| formula | symmetry | method | r2SCAN E_g w/ SOC [eV] | measured |
|---|---|---|---|---|
| Cs₂PtU₃O₁₂ | R-3m, no. 166 | r²SCAN + spin-orbit coupling | 1.25 | - |
| Te | P63mc | r²SCAN + spin-orbit coupling | 0.17 | Te (hexagonal, P3121): band gap 0.34 eV |
| Rb₂YBiTe₄ | P2/m, no. 10 | r²SCAN + spin-orbit coupling | 1.26 | - |
| RbCd(CO₃)F | P-6m2, no. 187 | r²SCAN + spin-orbit coupling | 2.43 | optical gap 5.05 eV (powder, diffuse reflectance) |
| Ag₅PSe₄Br₂ | Amm2, no. 38 | r²SCAN + spin-orbit coupling | 1.23 | - |
| C₈H₁₂O₂ | P-1, no. 2 | r²SCAN + spin-orbit coupling | 5.47 | - |
| CsTl2AsO4 | Imm2 | r²SCAN + spin-orbit coupling | 3.00 | - |
| ordered ZrIrSb₀.₅As₀.₅ | Pm, no. 6 | r²SCAN + spin-orbit coupling | 0.89 | - |
| BaTeF₆ | Fdd2, no. 43 | r²SCAN + spin-orbit coupling | 5.83 | - |
| Na₃MgIn₃Cl₈ | R-3m, no. 166 | r²SCAN + spin-orbit coupling | 2.57 | - |
| K₂CaSn₂S₄ | C2/m, no. 12 | r²SCAN + spin-orbit coupling | 1.33 | - |
| YScBr₃ | C2/m, no. 12 | r²SCAN + spin-orbit coupling | 0.74 | - |
| Rb₃Ru₂Cl₉ | P6₃/mmc, no. 194 | r²SCAN + spin-orbit coupling | 0.54 | - |
| TlHSeO₃ | P-1, no. 2 | r²SCAN + spin-orbit coupling | 3.31 | - |